Simulation summary

r2SCAN gives CsCuS2O8 (P-1, triclinic) a mean electron effective mass of 28.00 electron masses.

r2SCAN gives Ti2CrIr5 intermetallic (Pbam, orthorhombic) a nearest neighbours (Cr–Ir) of 2.64 Å and a nearest neighbours (Ti–Ir) of 2.66 Å.

r2SCAN gives Mg2HfNi9 (R-3m) a net spin moment (with spin-orbit coupling) of 2.84 μB per formula unit.

In the lab, PtS2 (P-3m1) shows a = 3.537 Å (CdI2 type). SCAN predicts that 1T-PtS2 has a lattice constant a of 3.529 Å and a lattice constant c of 5.549 Å.

r2SCAN predicts that Al2AuCu2PtSc2 (P-4m2, tetragonal) has a volume of 15.8 Å³ per atom.

r2SCAN predicts that LiAg5Cl8 (lithium silver chloride) (I-4, tetragonal) has a width of hyperbolic range of 0.00 eV and a mean interband ε2 from 800 to 2500 nm of 4.0.

PBEsol predicts that W2Mo2Ir3Pt intermetallic (Cmm2, orthorhombic) (remark: without LO-TO splitting) has a highest zone-center phonon frequency of 232 cm⁻¹.

r2SCAN gives Ti2Zn3Ga3 intermetallic (Pmmm, orthorhombic) an interband ε2 (3 eV) of 13 and an interband ε2 (5 eV) of 17.

r2SCAN predicts that Hf4CoPd intermetallic (P4/mcc, tetragonal) has a states at the Fermi level per eV per atom of its element (Hf 5d) of 0.98, a states at the Fermi level per eV per atom of its element (Co 3d) of 0.77 and a states at the Fermi level per eV per atom of its element (Pd 4d) of 0.12.

HSE06 predicts that CsCdBi (P4/nmm) has a calculated band gap of 0.00 eV.

r2SCAN gives InAu3O6 (indium gold oxide) (P-1, triclinic) (remark: doubtful: two programs disagree under PBEsol) a mean electron effective mass of 0.87 electron masses.

r2SCAN gives vaterite CaCO3 (Ama2 model) a distance to the next valence band of 0.20 eV.

PBEsol gives PdPtAgGa intermetallic (I4/mmm, tetragonal) a formation energy of -0.44 eV per atom.

r2SCAN gives a (11-20) slab of Zn2ScAlO5 (zinc scandium aluminum oxide) (P6_3/mmc, hexagonal) a surface energy of 1.35 J/m².

r2SCAN predicts that CuNd3SiS7 (P6_3, hexagonal) (remark: signs depend on the cell's orientation) has a Pockels coefficient (r33) of -1.17 pm/V, a Pockels coefficient (r13) of 0.26 pm/V, a Pockels coefficient (r51) of -0.04 pm/V and a Pockels coefficient (r41) of 0.03 pm/V.

PBEsol predicts that In2Al2As3Sb (R3m) has a calculated band gap of 0.00 eV.

r2SCAN predicts that Y3CuSnSe7 (yttrium copper tin selenide) (P6_3, hexagonal) has an electrons per atom (filled shells, Se 4p) of 4.7 and a band centre from the valence band top (filled shells, Se 4p) of -2.50 eV.

r2SCAN+rVV10 predicts that Al5Sb3Po3 (Pmm2, orthorhombic) has a nearest neighbours (Al–Po) of 2.66 Å and a nearest neighbours (Al–Sb) of 2.66 Å.

HSE06 predicts that ThSnTe3 (thorium tin telluride) (P2_1/m, monoclinic) has a calculated least direct gap of 1.05 eV, a calculated band gap with spin-orbit coupling of 1.01 eV and a calculated least direct gap with spin-orbit coupling of 1.01 eV.

r2SCAN predicts that Pb2BaBrF5 (P4/nmm, tetragonal) has a highest phonon frequency of 392 cm-1, a highest longitudinal phonon frequency at gamma of 382 cm-1, a mean phonon frequency of 166 cm-1, a Debye temperature of the mean phonon frequency of 318 K, a widest phonon gap of 0 cm-1 and a zero point energy of 30.8 meV/atom.

Experimentally, ZnTe (P63mc) has a volume of 27.59 Å³/atom (diffraction). HSEsol gives wurtzite ZnTe (P6_3mc, hexagonal) a volume of 28.0 Å³ per atom.

r2SCAN predicts that Ba2Ga2Al3 intermetallic (C2/m, monoclinic) has a calculated band gap of 0.00 eV.

As measured, BaMg2 (P63/mmc) has a volume of 34.16 Å³/atom (diffraction). r2SCAN gives BaMg2 (P63/mmc) a volume of 34.0 Å³ per atom.

r2SCAN+rVV10 predicts that La4Te3 (I-43d) has an interband ε2 (0.5 eV) of 71, an interband ε2 (0.75 eV) of 90, an interband ε2 (1 eV) of 44, an interband ε2 (1.25 eV) of 27, an interband ε2 (1.5 eV) of 18 and an interband ε2 (2 eV) of 5.4.